First-principles data

At the r²SCAN level, Dy2ReC2 (space group Pnma) shows an atomic volume of 16.5 Å³ per atom.
According to r2SCAN+rVV10, NpY2O6 (space group Immm) has an atomic volume of 12.3 Å³ per atom.
According to SevenNet-l3i5 (machine-learned potential), Ru5VNb4 (space group P4/mmm) has an atomic volume of 15.7 Å³ per atom.
According to r²SCAN, Bi3Sc10Te3 (space group P-62m) has an atomic volume of 23.5 Å³ per atom.
According to r²SCAN, Pu2LaNa3S6 (space group C2/m) has an atomic volume of 24.4 Å³ per atom.
At the DFT-LDA level, CsRbO2 (space group Imm2) shows an atomic volume of 21.6 Å³ per atom.
According to r²SCAN, CaSc3O4 (space group R-3m) has an atomic volume of 11.5 Å³ per atom.
Experiment gives BaNiO3 (P63/mmc) a volume of 13.20 Å³/atom (diffraction). According to r²SCAN, 2H-barium nickelate has an atomic volume of 13.2 Å³ per atom.
According to r2SCAN+rVV10, Sn2VTi4Si (space group I4/mcm) has an atomic volume of 16.9 Å³ per atom.
At the r²SCAN level, LiPdH (space group P4/mmm) shows an atomic volume of 10.1 Å³ per atom.
At the PET-OMat-S (machine-learned potential) level, ordered Mg0.25Zn0.75O (space group Pmm2) shows an atomic volume of 12.4 Å³ per atom.
At the r²SCAN level, Al2GaN3 (space group I-4m2) (+0.8% strain applied along the [100] axis) shows an atomic volume of 10.8 Å³ per atom.